PdSnSe₃ (palladium tin selenide) in C2/m by r2SCAN+rVV10 => computed minimum direct band gap 1.12 eV
MgSb₂O₆ in P4₂/mnm by r2SCANh => computed minimum direct band gap 3.16 eV, computed E_gap with SO coupling 3.17 eV, density 6.05 g/cm3, energy relative to competing phases -142 meV/atom; vs experimental value: optical gap = 4.05 eV (the middle of three measurements from 3.86 to 4.3 eV, at an unstated temperature), band gap = 4.05 eV (powder, UV-vis diffuse reflectance), density = 5.99 g/cm³ (byströmite, calculated from X-ray cell)